crystal & space group & case & theory & average volume per atom [Å³/atom] & expt. \\
\hline
elpasolite Cs$_{2}$NaSmCl$_{6}$ & - & - & GGA-PBEsol & 31.0 & - \\
Cs2TaAt6 & I4/mmm & - & r2SCAN+rVV10 & 45.3 & - \\
cubic Os$_{2}$BeGa & No. 225 & treated as non-magnetic & r²SCAN & 12.4 & - \\
Sr2Al7Ge & P4/mmm & - & r²SCAN & 22.0 & - \\
KAsS2 & P-3m1 & - & BEEF-vdW & 24.1 & - \\
tetragonal Sr$_{3}$Ga$_{2}$O$_{6}$ & No. 139 & - & r²SCAN & 13.6 & - \\
hexagonal CaZn$_{2}$Ga$_{3}$ & No. 191 & - & HSE12+SOC & 19.3 & - \\
CaFe2O4-type calcium gallate & - & treated as non-magnetic & r²SCAN & 10.3 & CaGa2O4 (P21/c): volume = 13.29 Å³/atom (diffraction) \\
orthorhombic Ti$_{12}$GeW$_{2}$O$_{32}$ & No. 69 & - & r2SCAN+rVV10 & 10.6 & - \\
monoclinic Cs$_{2}$Li$_{2}$Cd$_{2}$Te$_{3}$Se & No. 5 & - & r²SCAN & 33.1 & - \\
Ti3Ru3C2N4 & P3m1 & - & GGA-PBEsol & 9.8 & - \\
monoclinic Bi$_{2}$O$_{5}$ & No. 15 & - & r2SCAN+rVV10 & 13.3 & - \\